Crystal, Space group, Case, Method, Remark, Result, experiment
Zr2PdPt, Amm2, -, DFT (r2SCAN), -, energy above the hull (EAH) 0.0 meV per atom; cohesive energy 6.24 eV per atom; density of states at the Fermi level 0.41 per eV per atom; Sommerfeld constant without mass enhancement 3.88 mJ/(mol K²); volumetric mass density 10.53 g/cm³; DFT+SOC formation energy -0.948 eV per atom, -
Zr3C2N, I4/mmm, -, DFT (r2SCAN), -, energy above the hull (EAH) 13 meV per atom; cohesive energy 7.54 eV per atom; density of states at the Fermi level 0.20 per eV per atom; Sommerfeld constant without mass enhancement 2.88 mJ/(mol K²); volumetric mass density 6.77 g/cm³, -
YScCu3, Cmcm, -, DFT (r2SCAN), -, energy above the hull (EAH) 30 meV per atom; cohesive energy 4.19 eV per atom; density of states at the Fermi level 0.68 per eV per atom; Sommerfeld constant without mass enhancement 8.05 mJ/(mol K²); volumetric mass density 5.99 g/cm³, -
V6Fe5Co, Immm, -, DFT (r2SCAN), -, energy above the hull (EAH) 84 meV per atom; cohesive energy 4.72 eV per atom; density of states at the Fermi level 0.91 per eV per atom; Sommerfeld constant without mass enhancement 25.7 mJ/(mol K²); volumetric mass density 7.16 g/cm³, -
KNi(CO3)2, R-3, -, r2SCAN+U, -, energy above the hull (EAH) 54 meV per atom; density of states at the Fermi level 0.19 per eV per atom; Sommerfeld constant without mass enhancement 4.4 mJ/(mol K²); volumetric mass density 2.97 g/cm³, -
double perovskite Ba2ScNbO6, Fm-3m, -, "r2SCAN, harmonic", -, "ω_upper/ω_lower of the lowest phonon gap (r2SCAN, 1 if none) 1.06; zero-point energy (r2SCAN) 55.7 meV per atom; phonon entropy at 298 K calculated with r2SCAN 231 J/(mol K); wavenumber of the octahedral tilting mode at the r2SCAN level (negative when imaginary) 109 1/cm", -
V2O, P-3m1, lattice parameters set to Ti2O values, PBEsol+DMFT, -, electronic specific heat coefficient 26.166 mJ/(mol K²), -
(100) Ni6SnSe2 surface, I4mm, 3.6 Å thin film, PBEsol+DMFT, -, electronic specific heat coefficient 43.344 mJ/(mol K²), -
Hf3MnIr2, P4/mmm, -, PBEsol+DMFT, -, electronic specific heat coefficient 5.868 mJ/(mol K²), -
V4GaSnC2, P-6m2, -, PBEsol+DMFT, -, electronic specific heat coefficient 15.248 mJ/(mol K²), -
LaIr2Si2, I4/mmm, -, DFT (r2SCAN), -, energy above the hull (EAH) 0.0 meV per atom; cohesive energy 6.63 eV per atom; density of states at the Fermi level 0.31 per eV per atom; Sommerfeld constant without mass enhancement 3.60 mJ/(mol K²); volumetric mass density 10.9 g/cm³; DFT+SOC formation energy -1.110 eV per atom, "LaIr2Si2 (P4/nmm): Sommerfeld coefficient = 8.1 mJ/(mol K²) (from the heat capacity, on a polycrystal)"
MnNbS5, P21/m, -, r2SCAN+rVV10, -, energy above the hull (EAH) 5 meV per atom; cohesive energy 4.55 eV per atom; density of states at the Fermi level 0.38 per eV per atom; Sommerfeld constant without mass enhancement 6.23 mJ/(mol K²); volumetric mass density 3.81 g/cm³, -
Nb4Mo3Pt, Pmmm, -, PBEsol+DMFT, -, electronic specific heat coefficient 13.208 mJ/(mol K²), -
(0001) Y4RuIr2 surface, R-3m, 15.5 Å thin film, PBEsol+DMFT, -, electronic specific heat coefficient 10.801 mJ/(mol K²), -
LaPt2Cu3, Cmmm, -, DFT (r2SCAN), -, energy above the hull (EAH) 0.0 meV per atom; cohesive energy 5.13 eV per atom; density of states at the Fermi level 0.32 per eV per atom; Sommerfeld constant without mass enhancement 4.56 mJ/(mol K²); volumetric mass density 12.06 g/cm³; DFT+SOC formation energy -0.618 eV per atom, -
CuMn4GaSe8, F-43m, -, DFT (r2SCAN), -, energy above the hull (EAH) 20 meV per atom; cohesive energy 3.56 eV per atom; density of states at the Fermi level 0.37 per eV per atom; Sommerfeld constant without mass enhancement 12.3 mJ/(mol K²); volumetric mass density 5.47 g/cm³, -
Nb2CrPt9, P4/mmm, -, DFT (r2SCAN), -, energy above the hull (EAH) 19 meV per atom; cohesive energy 6.20 eV per atom; density of states at the Fermi level 0.28 per eV per atom; Sommerfeld constant without mass enhancement 7.9 mJ/(mol K²); volumetric mass density 17.82 g/cm³; DFT+SOC formation energy -0.560 eV per atom, -
a-GaInSiZnOx (Ga:In:Si:Zn = 29:29:29:13), -, -, r2SCAN+rVV10, a learned potential made the glass, vibrational contribution to the entropy at room temperature 2.29 k_B per atom; zero point energy E_ZP 77.6 meV per atom, -
MnFe4Co3, Pmm2, -, PBEsol+DMFT, -, electronic specific heat coefficient 70.048 mJ/(mol K²), -
CuNb2O6, Pbcn, -, DFT (r2SCAN), -, S_vib at 50 K 8.1 J/(mol K); S_vib at 100 K 36.0 J/(mol K); S_vib at 200 K 105.3 J/(mol K); S_vib at 298 K 165.6 J/(mol K); S_vib at 600 K 298.8 J/(mol K); S_vib at 1000 K 407.7 J/(mol K), -
HfTaCN, R3m, -, DFT (r2SCAN), -, energy above the hull (EAH) 65 meV per atom; cohesive energy 7.92 eV per atom; density of states at the Fermi level 0.29 per eV per atom; Sommerfeld constant without mass enhancement 2.68 mJ/(mol K²); volumetric mass density 14 g/cm³; DFT+SOC formation energy -1.232 eV per atom, -
HfNbCu, P4/nmm, -, PBEsol+DMFT, -, electronic specific heat coefficient 6.093 mJ/(mol K²), -
ZrTaRu2, Fm-3m, -, PBEsol+DMFT, -, electronic specific heat coefficient 9.248 mJ/(mol K²), -
Au2Ni2TeO6, C2/m, lattice parameters set to Ag2Ni2TeO6 values, PBEsol+DMFT, -, electronic specific heat coefficient 25.53 mJ/(mol K²), -
Mg2GeO4, I-42d, -, "r2SCAN, quasi-harmonic to first order, at constant pressure, with the electrons' part, if any", -, heat capacity at constant pressure at room temperature (r2SCAN) 125.3 J/(mol K), -
(100) Sr2Ti2Bi2OF2 surface, I4/mmm, 4.1 Å thin film, PBEsol+DMFT, -, electronic specific heat coefficient 44.613 mJ/(mol K²), -
Sc2CuGeO5, P3m1, -, PBEsol+DMFT, -, electronic specific heat coefficient 10.422 mJ/(mol K²), -
SrGaGe, P63/mmc, -, DFT (r2SCAN), -, S_vib at 50 K 15.6 J/(mol K); S_vib at 100 K 45.6 J/(mol K); S_vib at 200 K 89.1 J/(mol K); S_vib at 298 K 117.3 J/(mol K); S_vib at 600 K 168.6 J/(mol K); S_vib at 1000 K 206.7 J/(mol K), -
CoPd2Ni6, C2/m, -, PBEsol+DMFT, -, electronic specific heat coefficient 224.64 mJ/(mol K²), -
ScSnSbO6, Cmmm, -, "r2SCAN, quasi-harmonic to first order, at constant pressure, with the electrons' part, if any", -, heat capacity at constant pressure at room temperature (r2SCAN) 166.5 J/(mol K), -
CoHfTe2, Cmce, -, r2SCAN+rVV10, -, energy above the hull (EAH) 146 meV per atom; cohesive energy 4.76 eV per atom; density of states at the Fermi level 0.22 per eV per atom; Sommerfeld constant without mass enhancement 2.08 mJ/(mol K²); volumetric mass density 8.50 g/cm³; DFT+SOC formation energy -0.585 eV per atom, -
NiPd9In2, P4/mmm, -, DFT (r2SCAN), -, energy above the hull (EAH) 49 meV per atom; cohesive energy 4.16 eV per atom; density of states at the Fermi level 0.84 per eV per atom; Sommerfeld constant without mass enhancement 23.6 mJ/(mol K²); volumetric mass density 11.26 g/cm³, -